When Zn₂SiSe₄ [I-4] is calculated with HSE06, the computed energy gap is 2.77 eV.
We ran HSE06+BSE on hafnium tetrachloride [I-42m] and found that its binding energy of the lowest zero-momentum exciton is 2.722 eV, its energy of the lowest optically active exciton is 4.020 eV and its n_BSE(589 nm) is 1.764.
We ran r2SCAN on LaAlSn [P3m1] and found that its Al–Sn nearest-neighbor distance is 2.69 Å and its La–Al nearest-neighbor distance is 3.22 Å.
We ran r2SCAN+rVV10 on GdIBr₂ [C2/m] and found that its interlayer sliding barrier is 1.76 meV Å⁻².
We ran r2SCAN with spin–orbit coupling on Hf₂MnCoIr₂Al₂ [P-4m2] and found that its magneto-crystalline anisotropy energy density K_MCA is -5.44 MJ/m³, its magnetocrystalline anisotropy (MCA) is -2.1 meV per magnetic atom and its spin-only magnetisation is 0.19 T.
When Mo2SeS3 [P3m1] is calculated with r2SCAN+rVV10, the largest phonon frequency in the Brillouin zone is 467 1/cm, the average phonon frequency is 272 1/cm, the Debye temperature from the first moment of the phonon density of states is 522 K, the max. phononic bandgap width is 7 1/cm, the zero-point vibrational energy is 50.6 meV/atom and the specific isochoric heat capacity c_v at T = 298 K is 0.349 kJ/(kg K).
We ran r2SCAN+rVV10 on GeSeS [P2₁/c] and found that its m*_e (∥ layers) is 0.91 mₑ, its m*_DOS (electrons) is 1.1 mₑ, its N_C (300 K) is 2.8e+19 cm^-3, its energy separation to the next conduction band is 0.09 eV, its hole eff. mass is 1.1 mₑ and its hole mass m_h along the layers is 0.87 mₑ.
When MgAg₄P₂ [R-3m] is calculated with r2SCAN (remark: elastically unstable), the ρ_calc is 6.99 g cm⁻³.
When Lu5Si3 [P63/mcm] is calculated with r2SCAN, the ħω_p is 2.09 eV, the Fermi velocity v_F (rms) is 2.82 ×10⁵ m/s, the ρλ is 36.1 ×10⁻¹⁶ Ω m², the smallest intraband plasma frequency is 2.07 eV, the largest principal value of ω_p is 2.13 eV and the resistivity scaling figure of merit ρλ for the best axis is 31.0 ×10⁻¹⁶ Ω m².
We ran r2SCAN on HfPd₉Bi₂ [P4/mmm] and found that its Bi 6p orbital occupancy per atom is 3.0 and its occupied Bi 6p band center relative to the Fermi level is -4.57 eV.
In the lab, unstrained CaMoO4 (tetragonal scheelite, I41/a) shows a band gap of 3.79 eV (powder, UV-vis diffuse reflectance). We ran HSE06 on scheelite-type CaMoO4 [I41/a] (+1% biaxial strain in the (110) plane, other dimensions held) and found that its computed smallest valence-to-conduction band gap at the same k-point is 5.065 eV, its strain-induced change in total energy is 1.400 meV/atom and its mean in-plane stress σ_∥ (positive = tensile) is 1.675 GPa.
We ran r2SCAN with spin–orbit coupling on Bi₃InO₇ [C222₁] (remark: The undoped crystal's own electrons and holes change the coefficient by 10 μV/K or more up to 10¹⁹ per cm³ at 300 K, up to 10²⁰ at 600 K and up to 10²¹ at 900 K, and the second set's often at heavier doping and lower temperature too. Those values, of which some even have their sign reversed, hang on the gap, and on giving electrons and holes the same relaxation time. r2SCAN usually makes a gap too narrow. HSE06 gives these bands a gap of 0.39 eV) and found that its 300 K intrinsic carrier concentration is 3.5e+18 cm^-3, its 600 K intrinsic carrier concentration is 9.9e+19 cm^-3 and its 900 K intrinsic carrier concentration is 3.5e+20 cm^-3.